{"formula": "chalcopyrite AgAlTe2", "xc": "the RPA on the volume (on r²SCAN's orbitals)", "RPA equilibrium volume [A^3/atom]": 30.49, "observed": "volume = 29.31 Å³/atom (diffraction)"}
{"formula": "NbRh2Pt6", "sg": "P42/mnm", "xc": "r2SCAN", "real part of the dielectric function at 633 nm": -7.5, "dielectric loss factor ε″ at 633 nm wavelength": 32}
{"formula": "InGeSe", "sg": "R-3m", "case": "(0001) surface", "xc": "r²SCAN+rVV10", "surface IP [eV]": 5.7}
{"formula": "beta-SrCN2", "xc": "HSE06+D3", "volume per atom [A^3/atom]": 17, "observed": "volume = 17.12 Å³/atom (293 K, diffraction)"}
{"formula": "CaF2", "sg": "P42/mnm, no. 136", "xc": "HSE06", "calculated direct band gap [eV]": 8.98, "observed": "CaF2 (Fm-3m): smallest direct gap = 12.1 eV (far-UV reflectance)"}
{"formula": "NbNiRuRh", "sg": "Pmmm, no. 47", "xc": "r2SCAN", "plasma frequency ωp [eV]": 5.24, "Fermi velocity vF (rms) [×10⁵ m/s]": 4.35, "λ × ρ0 [×10⁻¹⁶ Ω m²]": 8.83, "minimum plasma frequency [eV]": 4.49, "ωp,max [eV]": 6.02, "product of resistivity and electron mean free path along the most favourable axis [×10⁻¹⁶ Ω m²]": 6.43}
{"formula": "V3Pd2Pt3", "sg": "Immm, no. 71", "xc": "r2SCAN", "C44 [GPa]": 125, "C55 [GPa]": 124, "C66 [GPa]": 131}
{"formula": "TaW", "sg": "Imma, no. 74", "xc": "r2SCAN", "D_calc [g/cm^3]": 17.99, "decomposition energy (negative if stable) [meV atom⁻¹]": -3, "crystal binding energy relative to isolated atoms [eV per atom]": 8.07, "D(EF) [per eV per atom]": 0.68}
{"formula": "Cu3MnSe2S2", "sg": "C2, no. 5", "xc": "r2SCAN", "C11 [GPa]": 91.1, "C12 [GPa]": 65.8, "C13 [GPa]": 57.4, "C22 [GPa]": 83.7, "C23 [GPa]": 65.5, "C33 [GPa]": 94.1}
{"formula": "RbB3N2H12", "sg": "P21/c", "xc": "r²SCAN shifted to the HSE06 gap", "zero-frequency electronic refractive index": 1.55, "high-frequency dielectric constant": 2.40, "589 nm refractive index": 1.56, "long-wavelength birefringence": 0.019, "refractive-index anisotropy at 589 nm": 0.021, "Vd": 57}
{"formula": "Sb4Te3", "sg": "C2/m", "case": "I substituting for Te (site 2 of 3), 1 in 18", "xc": "r²SCAN+D3(BJ)", "substitution energy [eV]": 0.0}
{"formula": "TiNi2Si", "sg": "Fm-3m, no. 225", "xc": "OFR2", "electronic density of states near the Fermi level (within about 0.2 eV) [states/eV per atom]": 0.604, "mean Fermi speed [10⁵ m/s]": 3.117}